Calculated properties

| crystal | space group | case | functional | remark | result | measured |
|---|---|---|---|---|---|---|
| K3CaHP2O8 | C2/m | - | DFT-r2SCAN | - | quadrupole coupling size (H) 0.019 MHz; highest NQR line (H) 0.019 MHz; field gradient Vzz (P) 1.49 ×10²¹ V/m²; field gradient's asymmetry (P) 0.50 | - |
| Y2SbAs | P63/mmc | - | r²SCAN+rVV10 | - | nearest neighbours (Y–As) 2.92 Å; nearest neighbours (Y–Sb) 3.10 Å | - |
| La$_{11}$Mg$_9$Pd$_4$ | No. 65 | - | DFT-r2SCAN | - | nearest neighbours (La–Pd) 3.01 Å; nearest neighbours (Mg–Mg) 3.18 Å; nearest neighbours (Mg–Pd) 3.18 Å; nearest neighbours (La–Mg) 3.38 Å | - |
| BaSr4Mg | P4/mmm | - | DFT-r2SCAN | - | resistivity times mean free path 33.3 ×10⁻¹⁶ Ω m²; lowest plasma frequency 1.69 eV; highest plasma frequency 3.08 eV; resistivity times mean free path along best axis 26.2 ×10⁻¹⁶ Ω m²; resistivity times mean free path along worst axis 71.8 ×10⁻¹⁶ Ω m² | - |
| Ti$_2$FeCoSb$_2$ | No. 160 | - | DFT-r2SCAN | - | formation energy -0.48 eV/atom | - |
| Nb$_4$Ga$_2$BC | No. 149 | - | OFR2 | - | density of states within about 0.4 eV of the Fermi level 0.375 states/eV per atom | - |
| PbCdTeO$_6$ | No. 150 | - | DFT-r2SCAN | - | volume 13.3 Å³/atom | - |
| YIrCuGe$_2$ | No. 119 | - | DFT-r2SCAN | - | electrons per atom (filled shells, Ge 4s) 1.3; band centre from the Fermi level (filled shells, Ge 4s) -9.74 eV; electrons per atom (filled shells, Ge 4p) 3.0; band centre from the Fermi level (filled shells, Ge 4p) -4.02 eV | - |
| RhSbS | No. 31 | - | DFT-r2SCAN | - | volume 19.2 Å³/atom | - |
| C$_2$H$_3$CuN$_4$S (100) surface | No. 14 | top layer H (out of CH), then C (out of CH) and 2 H, from the bulk band edges | DFT-HSE06 | - | surface ionization energy 4.22 eV | - |
| Sr$_2$Pd$_6$InSb | No. 12 | - | DFT-r2SCAN | - | states at the Fermi level per eV per atom of its element (Sr 4d) 0.20; states at the Fermi level per eV per atom of its element (Pd 4d) 0.32; states at the Fermi level per eV per atom of its element (In 5s) 0.021; states at the Fermi level per eV per atom of its element (In 5p) 0.57; states at the Fermi level per eV per atom of its element (Sb 5s) 0.041; states at the Fermi level per eV per atom of its element (Sb 5p) 0.88 | - |
| Co$_2$NiCu | No. 11 | -1.5% axial strain in the [100] direction | DFT-PBEsol | - | volume 10.5 Å³/atom | - |
| 2H-BaCoO$_3$ | No. 194 | - | r²SCAN+U | - | spin polarisation of a current along its best direction 0.00 %; largest altermagnetic splitting 0.00 eV; mean altermagnetic splitting 0.000 eV; lead of the best altermagnetic order over the best other -29.0 meV per magnetic atom | - |
| Cu$_2$Mn$_3$O$_8$ | No. 5 | - | r²SCAN+U | - | volume 10.1 Å³/atom | Cu2Mn3O8 (C2/m): volume 10.04 Å³/atom (diffraction) |
| LaYScAlO6 | R3 | -0.8% biaxial strain in the (0001) plane | DFT-PBEsol | - | static dielectric constant 24.3 | - |
| La$_2$NiO$_4$ | No. 64 | - | PBEsol+U | - | static dielectric constant 35.0 | - |
| GaCrV3Se8 | R3m | - | DFT-r2SCAN | - | field gradient Vzz (Ga) -0.49 ×10²¹ V/m²; field gradient's asymmetry (Ga) 0.00; quadrupole coupling size (Ga) 2.02 MHz; highest NQR line (Ga) 1.01 MHz; field gradient Vzz (Cr) 0.33 ×10²¹ V/m²; field gradient's asymmetry (Cr) 0.00 | - |
| Cu$_3$Zn$_2$ | No. 12 | - | DFT-r2SCAN | - | nearest neighbours (Cu–Zn) 2.53 Å | - |
| C5H8Te3 | C2/c | - | HSE06+D3 | - | calculated band gap 1.62 eV | - |
| rhombohedral MoS$_2$(0001) on an orthorhombic PbO(100) substrate | - | - | r²SCAN+rVV10 with HSE06 band edges | - | valence offset (film less substrate) 0.07 eV; conduction offset (film less substrate) -1.41 eV | - |
| Mg3Nb6O11 | P-3m1 | C on O's site, site 3f at 0.5 0 0.5, in the growth that favours it most | r²SCAN with HSE06 band edges | further charges may be stable | formation energy with Fermi level in mid gap 2.08 eV | - |
| Fe$_2$Co | No. 139 | - | DFT-r2SCAN | - | mean Bader charge (Fe) 0.13 e; mean Bader charge (Co) -0.25 e | - |
| paraelectric Sn$_2$P$_2$S$_6$ | - | - | r²SCAN with spin–orbit coupling | - | valence spin splitting 0.00 meV; valence spin splitting coefficient α 0.00 eV Å; conduction spin splitting 0.00 meV; conduction spin splitting coefficient α 0.00 eV Å | - |
| W$_2$Ti$_3$Hf$_2$N$_7$ | No. 160 | - | DFT-PBEsol | - | volume 10.1 Å³/atom | - |
| BaMnAlF$_7$ | No. 15 | - | r²SCAN+U | - | energy above hull 0.0 meV/atom; density 4.53 g/cm³ | - |
| PaGeV$_2$O$_8$ | No. 35 | - | r²SCAN+U | - | volume 11.1 Å³/atom | - |
| Ba$_2$Pd$_2$Sn | No. 71 | - | DFT-r2SCAN | - | states at the Fermi level per eV per atom of its element (Ba 5d) 0.42; states at the Fermi level per eV per atom of its element (Pd 4d) 0.25; states at the Fermi level per eV per atom of its element (Sn 5s) 0.032; states at the Fermi level per eV per atom of its element (Sn 5p) 0.98 | - |
| Sc$_4$Mg$_3$Ga (101) surface | No. 123 | top layer Sc, then Mg | DFT-r2SCAN | - | work function 3.17 eV | - |
| TaPt$_2$Se$_2$S$_3$Te | No. 8 | - | rVV10 | - | bulk modulus 43 GPa | - |
| AlB2-type BaGa2 | P6/mmm | - | PET-OMat-S (machine-learned potential) | - | volume 29.5 Å³/atom | - |
| Ca3InP3 | Pnma | interstitial In | r²SCAN with HSE06 band edges | - | unpaired electrons (charge +3) 0.00; unpaired electrons (charge +2) 1; unpaired electrons (charge 0) 1; unpaired electrons (charge -1) 0.00; unpaired electrons (charge -2) 1; unpaired electrons (charge -3) 0.00 | - |
| C$_{13}$H$_{10}$FNO | No. 2 | - | r²SCAN+rVV10 | - | energy above hull 219 meV/atom; cohesive energy 5.26 eV/atom; density 1.52 g/cm³ | - |